When AlB in R3m is calculated with r2SCAN, the resistivity times mean free path along worst axis is 10.7 ×10⁻¹⁶ Ω m². When full-Heusler Ni2MnAl (double counting: fixed, kelvin: 600) is calculated with r2SCAN+DMFT at 600 K with a fixed double counting, paramagnetic, the paramagnet's gap by DMFT is 0.0 eV, the paramagnet's largest lasting local moment along one axis by DMFT is 3.30 μB and the largest instantaneous local moment along one axis by DMFT is 3.53 μB. We ran HSE06+SOC on holes in Ba2InAsS5 in Cmc21 and found that its highest power factor over relaxation time (300 K) is 12 ×10¹⁰ W/(m K² s), its highest power factor over relaxation time (600 K) is 22 ×10¹⁰ W/(m K² s) and its highest power factor over relaxation time (900 K) is 27 ×10¹⁰ W/(m K² s). We ran r2SCAN on tetragonal Ca2Rh4Ga3Ge in P-4m2 and found that its volume is 18.1 Å³/atom. When monoclinic MgSiAsP in Cc is calculated with r2SCAN+SOC, the undoped conductivity over relaxation time (best conducting, 900 K) is 0.00044 ×10¹⁸ per Ω m s, the undoped conductivity over relaxation time (second, 900 K) is 0.00042 ×10¹⁸ per Ω m s and the undoped conductivity over relaxation time (third, 900 K) is 0.00041 ×10¹⁸ per Ω m s. When rhombohedral ordered Hg0.4Zn0.6S in R3m (-1% uniaxial strain parallel to [1-100]) is calculated with HSE06, the computed smallest direct gap is 1.586 eV, the energy relative to the unstrained cell is 0.462 meV/atom and the uniaxial stress, positive in tension is -0.663 GPa. When monoclinic KSc5Se8 in C2/m is calculated with r2SCAN+rVV10, the formation energy is -1.95 eV/atom. When monoclinic CsCr(AsO4)2 in C2/m is calculated with r2SCAN+U, the electron mass (along a) is 1.0 m_e and the electron mass (along b) is 2.3 m_e. We ran r2SCAN on orthorhombic SrAu2In5 in Immm (remark: metallic, and in good metals electrons carry most of the heat) and found that its bulk over shear modulus is 2.58, its longitudinal sound speed is 3.19 km/s, its transverse sound speed is 1.61 km/s, its mean sound speed is 1.81 km/s, its Debye temperature is 185 K and its minimum lattice thermal conductivity is 0.42 W/(m K). We ran r2SCAN on β-MgSO4 (300 K) and found that its lattice thermal conductivity (a) is 5.0 W/(m K), its lattice thermal conductivity (b) is 6.1 W/(m K) and its lattice thermal conductivity (c) is 6.1 W/(m K). We ran PBEsol on orthorhombic Zr3Te in Amm2 and found that its magnetic moment is 0.00 μB/atom. When tetragonal Zr2HfGeO8 in I-4 is calculated with PBEsol, the volume is 10.8 Å³/atom. When single-layer MoS2 with an Al0.9Si0.1O1.55 overlayer is calculated with r2SCAN with hybrid band edges (remark: a learned potential made the glass; this method failed its lab check), the hole barrier is 3.182 eV. We ran r2SCAN on VFe2B4 in Immm and found that its plasma frequency is 2.56 eV, its rms Fermi velocity is 2.30 ×10⁵ m/s, its resistivity times mean free path is 18.6 ×10⁻¹⁶ Ω m², its lowest plasma frequency is 2.05 eV, its highest plasma frequency is 3.04 eV and its resistivity times mean free path along best axis is 13.2 ×10⁻¹⁶ Ω m². When tin dissolved at low concentration in orthorhombic LaNi2Al3 in Cmcm is calculated with r2SCAN (remark: it replaces Al), the heat of solution at saturation is 1.16 eV and the change of volume is 7.3 Å³ per solute atom. When rhombohedral Cs3Ce3SnSe8 in R-3m is calculated with r2SCAN+rVV10, the spin polarisation of current is -37 %. When monoclinic Ca2InAlF8 in P2/m is calculated with r2SCAN shifted to the HSE06 gap, the refractive index at long wavelengths is 1.61, the electronic permittivity is 2.58, the refractive index at 589 nm is 1.65, the birefringence at long wavelengths is 0.079, the birefringence at 589 nm is 0.129 and the Abbe number is 16. When orthorhombic Sr2Ni8P in Amm2 is calculated with r2SCAN, the states at the Fermi level per eV per atom of its element (Sr 4d) is 0.17, the states at the Fermi level per eV per atom of its element (Ni 3d) is 0.70 and the states at the Fermi level per eV per atom of its element (P 3p) is 0.38. When double perovskite Ba2MgTeO6 is calculated with a hybrid's calculation of manganese's light (HSE06 ΔSCF on r2SCAN+U's structure, scaled to measurement), the energy of Mn²⁺'s emission is 2.253 eV. When MnPdCu2 in P4/mmm is calculated with r2SCAN, the absorption of a small sphere in water (400 to 700 nm) is 16 μm²/μm³ and the absorption of a small sphere in water (700 to 1350 nm) is 5.2 μm²/μm³. We ran PBEsol on Ti3SiB in Cmcm (remark: doubtful: it relaxed to a cell whose proportions differ from the given one's by over 8%) and found that its density of states within about 0.2 eV of the Fermi level is 0.677 states/eV per atom. We ran HSE06 on cubic BAs in F-43m and found that its computed least direct gap is 4.11 eV and its computed band gap with spin-orbit coupling is 1.76 eV. Experimentally, it has a smallest direct gap of 4.12 eV (298 K, ellipsometry) and a band gap of 1.82 eV (zincblende). We ran PBEsol on tetragonal CoPt2 in I4/mmm (+2% (001) biaxial strain) and found that its volume is 13.9 Å³/atom. When monoclinic LaAuZn11 in C2/m is calculated with r2SCAN, the elastic constant (C11) is 143 GPa, the elastic constant (C12) is 63.2 GPa, the elastic constant (C13) is 65.8 GPa, the elastic constant (C22) is 153 GPa, the elastic constant (C23) is 63.4 GPa and the elastic constant (C33) is 154 GPa. When SrS(100) (Fm-3m)/BaZrO3(100) (Pm-3m) is calculated with r2SCAN+rVV10, the work of separation is 1.75 J/m², the shortest distance across is 2.60 Å and the interface dipole is 0.453 eV. When NiGaO3 in P-1 is calculated with r2SCAN+U, the shear modulus is 97 GPa and the Young's modulus is 252 GPa. When monoclinic Ga2TeSe2 in Cc is calculated with HSE06, the computed band gap is 1.13 eV. We ran r2SCAN on Ti2Ir3In2 in R-3m and found that its bulk modulus is 172 GPa. When orthorhombic CuNiGeS4 in Imma is calculated with r2SCAN, the mean Bader basin volume (Cu) is 13.5 Å³, the mean Bader basin volume (Ni) is 9.7 Å³, the mean Bader basin volume (Ge) is 10.8 Å³ and the mean Bader basin volume (S) is 20.9 Å³. We ran PBEsol+SOC on hexagonal RhTe in P63/mmc and found that its resistivity at 300 K (a) is 24 μΩ cm and its resistivity at 300 K (c) is 23 μΩ cm. We ran r2SCAN on Nb2Fe5GeB2 in P4/mbm and found that its formation energy is -0.22 eV/atom. We ran r2SCAN+rVV10 on triclinic KTcH2Br8 in P-1 and found that its volume is 29.8 Å³/atom.